Simulation summary

Calculations on Bi2Cu2O2SeS in P4mm with DFT-HSE06 yield a computed minimum vertical gap between the valence and conduction bands of 1.37 eV, a bandgap calculated with spin–orbit coupling (SOC) of 0.82 eV and a computed lowest direct energy gap with spin–orbit effects of 0.91 eV. In the lab, BiCuOS0.5Se0.5 (alloy, P4/nmm) shows a band gap of 0.89 eV (infrared diffuse reflectance).
With DFT-r2SCAN, we obtain for Ti2Co3 in I4/mmm, tetragonal a Ti 3d partial density of states at the Fermi level per eV per Ti atom of 0.60 and a Co 3d partial density of states at the Fermi level per eV per Co atom of 0.41.
Calculations on Ho5Ni2Sb in I4/mcm, tetragonal with DFT-r2SCAN yield a rigidity modulus of 25.7 GPa, an E-modulus of 68.6 GPa, a negative ratio of transverse to axial strain of 0.34, a density ρ of 9.36 g/cm^3, a bulk modulus of 70.0 GPa and a universal anisotropic index of 0.71.
With r2SCAN shifted to the HSE06 gap, we obtain for KNH2SO3 in Pbcm an index of refraction along a at a wavelength of 589 nm of 1.55, a b-axis refractive index at 589 nm of 1.53 and an index of refraction for c-polarized light (589 nm) of 1.57. As measured, it has a refractive index of 1.515 (at 589 nm, greatest principal value) and a refractive index of 1.487 (at 589 nm, least principal value).
With r2SCAN+rVV10, we obtain for C18H14ClP in P-1 a per-atom electron population of the occupied C(2p) states of 3.1, a per-atom electron population of the occupied H(1s) states of 0.7, a H 1s-band center vs. VBM (occupied states) of -5.86 eV, a per-atom electron population of the occupied P(3p) states of 3.0, a P 3p-band center vs. VBM (occupied states) of -3.02 eV and a per-atom electron population of the occupied Cl(3p) states of 5.1.
Calculations on SbInF6 in R-3 with sX-LDA (remark: doubtful: it relaxed to a cell whose proportions differ from the given one's by over 8%) yield a mean atomic volume of 17.8 A^3/atom.
With DFT-r2SCAN, we obtain for Y2Ag2In in P4/mbm, tetragonal a mean atomic volume of 23.8 A^3/atom.
Calculations on p-type transport in cesium tetraperoxotantalate(V) in I-42m, tetragonal with r2SCAN + spin-orbit coupling (remark: The holes are so heavy that they may hop rather than move in bands, which the calculation assumes) yield a S at carrier concentration 1e+18 cm⁻³ and T = 900 K of 855 μV/K, a S at carrier concentration 1e+19 cm⁻³ and T = 900 K of 657 μV/K, a S at carrier concentration 1e+20 cm⁻³ and T = 900 K of 458 μV/K and a S at carrier concentration 1e+21 cm⁻³ and T = 900 K of 260 μV/K.
Calculations on BaPdSn3 in I4mm, tetragonal with DFT-r2SCAN yield a Fermi-level density of states g(EF) in the presence of SOC of 0.34 per eV per atom.
Calculations on Y2Ag3Au2 in Cmmm, orthorhombic with DFT-r2SCAN yield a zz component of the Y electric-field-gradient tensor in its principal axis system of 4.48 ×10²¹ V/m² and a (Vxx − Vyy)/Vzz at the Y site of 0.19.
Calculations on Cu2HgSnTeS3 in Cm, monoclinic with r2SCAN + spin-orbit coupling (remark: The undoped crystal's own electrons and holes change the coefficient by 10 μV/K or more up to 10¹⁹ per cm³ at 300 K, up to 10²⁰ at 600 K and up to 10²⁰ at 900 K, and the second set's often at heavier doping and lower temperature too. Those values, of which some even have their sign reversed, hang on the gap, and on giving electrons and holes the same relaxation time. r2SCAN usually makes a gap too narrow. HSE06 gives these bands a gap of 0.51 eV) yield an intrinsic thermopower at 300 K with a scattering rate proportional to the density of states of -72 μV/K, an intrinsic thermopower at 600 K with a scattering rate proportional to the density of states of -40 μV/K and an intrinsic thermopower at 900 K with a scattering rate proportional to the density of states of -39 μV/K.
Calculations on K2MnNb6Cl18 in R-3 with r2SCAN+U yield a B0 of 29 GPa.
Calculations on Sc3Rh2In3 in P-62m, hexagonal with DFT-r2SCAN yield a B0 of 100 GPa.
With DFT-r2SCAN, we obtain for BaCuAuGe2 in I-4m2 a mean net atomic charge of Ba from Bader analysis of 1.27 e, a mean net atomic charge of Cu from Bader analysis of -0.03 e, a mean net atomic charge of Au from Bader analysis of -0.74 e and a mean net atomic charge of Ge from Bader analysis of -0.25 e.
With DFT (LDA), we obtain for Ti2TaSn in P4/mmm, tetragonal a density of states within about 0.4 eV of the Fermi energy of 0.870 states/eV per atom.
Calculations on conduction-band electrons in ordered Ba0.5Sr0.5S in R-3m, rhombohedral with HSE06 + spin-orbit coupling yield a S at carrier concentration 1e+18 cm⁻³ and T = 300 K of -498 μV/K, a S at carrier concentration 1e+19 cm⁻³ and T = 300 K of -302 μV/K, a S at carrier concentration 1e+20 cm⁻³ and T = 300 K of -126 μV/K and a S at carrier concentration 1e+21 cm⁻³ and T = 300 K of -32 μV/K.
With DFT-r2SCAN, we obtain for U3ReO12 in Im-3m (+1.5% biaxial strain in the (110) plane) a mean atomic volume of 17.1 A^3/atom.
With HISS, we obtain for TiMnTe4 in P-3m1, trigonal (at 0.5 gigapascals) a magnetic moment per atom of 0.52 μB per atom.
Calculations on TiPt2S5Se in P3m1, trigonal ((0001) in-plane biaxial strain of +2%) with rev-vdW-DF2 yield a mean atomic volume of 19.3 A^3/atom.
Calculations on p-type transport in Sr2InAlS5 in Cmc2_1, orthorhombic with HSE06 + spin-orbit coupling yield a largest ratio of power factor to scattering time at 300 K of 12 ×10¹⁰ W/(m K² s), a largest ratio of power factor to scattering time at 600 K of 22 ×10¹⁰ W/(m K² s) and a largest ratio of power factor to scattering time at 900 K of 28 ×10¹⁰ W/(m K² s).
Calculations on LiBrF4 in C2/c with DFT-r2SCAN yield an electron effective mass at 29° from the normal to the ab plane of 1.5 m₀, a me* along b of 2.0 m₀ and an electron effective mass along an axis tilted 10 degrees from [10−1] of 4.2 m₀.
With r2SCAN+rVV10, we obtain for Ba3PdP4 in Immm, orthorhombic an optical absorption per unit volume of a small spherical particle in water between 400 and 700 nm of 12 μm²/μm³ and an optical absorption per unit volume of a small spherical particle in water between 700 and 1350 nm of 3.9 μm²/μm³.
With DFT-r2SCAN, we obtain for MgPdZn11 in C2/m, monoclinic an imaginary part of the interband dielectric function at 0.5 eV of 113, an imaginary part of the interband dielectric function at 0.75 eV of 98, an imaginary part of the interband dielectric function at 1 eV of 67, an imaginary part of the interband dielectric function at 1.25 eV of 49, an imaginary part of the interband dielectric function at 1.5 eV of 38 and an imaginary part of the interband dielectric function at 2 eV of 25.
With DFT-r2SCAN, we obtain for BiPtSbO6 in P-31c, trigonal a C11 of 279 GPa, a C12 of 141 GPa, a C13 of 113 GPa, a C33 of 165 GPa, a C44 of 74.7 GPa and a C15 of 13.7 GPa.
With DFT-HSE06, we obtain for Ba2GeSe2S2 in P2_1/m, monoclinic an average distance from the Ge site to its 4 nearest neighbors of 2.277 angstrom.
Calculations on ErSeI in Pmmn, orthorhombic (600 K) with r2SCAN+rVV10 yield a phonon frequency below which 50% of the heat is carried for a grain size of 100 nm of 51 cm-1 and a phonon frequency below which 90% of the heat is carried for a grain size of 100 nm of 141 cm-1.
With revPBE+D3, we obtain for spinel Yb2CdS4 (remark: in its own antiferromagnetic order) a magnetic moment per atom of 0.00 μB per atom.
Calculations on MgCu6Ga6 in Immm, orthorhombic with DFT-r2SCAN yield a L* value of 87, a colour parameter a* of -1, a color parameter b* of 0.00 and a CIELAB chroma C* of 1.
Calculations on Nb2WRh3Al6 in Cmmm, orthorhombic with DFT-HSE06 yield an isotropic aggregate VP of 6.309 km s⁻¹, a speed of sound (shear waves, polycrystal) of 3.464 km s⁻¹ and a θD from elastic constants of 471.0 K.
Calculations on Mn3Ni2 in Immm with DFT-PBEsol (remark: doubtful) yield a magnetic moment per atom of 0.17 μB per atom.
With r2SCANh, we obtain for MgZn2O3 in P3m1, trigonal a computed minimum direct band gap of 2.650 eV. Experimentally, MgZn2O3 (alloy, P63mc) has a band gap of 3.99 eV (film, optical transmission).
Calculations on MgVO3 in Cmcm, orthorhombic ((100) in-plane biaxial strain of +2.4%) with TASK yield a maximum site-projected spin moment of 1.139 Bohr magnetons.